{"formula": "rutile-type SiO2", "case": "at 7.5 GPa", "xc": "PET-MAD-S 1.6 (machine-learned potential)", "directionally averaged lattice thermal conductivity κL at 300 K [W/mK]": 93.76, "300 K lattice thermal conductivity (LTC) transverse to the c axis [W/mK]": 76.52, "lattice thermal conductivity parallel to c (300 K) [W/mK]": 128.2, "Tr(κL)/3 at 300 K with zero isotopic mass variance [W/mK]": 96.05, "lab value": "SiO2 (P42/mnm) at ambient pressure: thermal conductivity 80 W/(m K) (single crystal, 295 K, time-domain thermoreflectance)"}
{"formula": "monoclinic Si3GeO8", "sg": "#5", "xc": "MACE-MPA-0 (machine-learned potential)", "enthalpy of formation [eV per atom]": -2.68}